Calculated properties

When perovskite NaCoF$_3$ is calculated with r2SCAN+U, the shear modulus is 33.5 GPa, the Young's modulus is 87.7 GPa, the Poisson ratio is 0.31, the density is 3.94 g/cm³, the hydrostatic bulk modulus is 75.9 GPa and the universal anisotropy index is 0.19. When Ag$_3$AsS$_4$ [Pmn2$_1$, no. 31] is calculated with r2SCAN+rVV10, the volume is 21.8 Å³ per atom. When it is measured, the volume is 22.33 Å³/atom (diffraction). When Nb$_2$Ni$_3$Si [P6$_3$/mmc, no. 194] is calculated with r2SCAN, the elastic constant (C11) is 380 GPa, the elastic constant (C12) is 130 GPa, the elastic constant (C13) is 146 GPa, the elastic constant (C33) is 403 GPa and the elastic constant (C44) is 113 GPa. We ran r2SCAN on LaAu8Zn4 [I4/mmm] and found that its states at the Fermi level per eV per atom of its element (La 5d) is 0.79, its states at the Fermi level per eV per atom of its element (La 4f) is 0.089, its states at the Fermi level per eV per atom of its element (Au 5d) is 0.071 and its states at the Fermi level per eV per atom of its element (Zn 3d) is 0.007.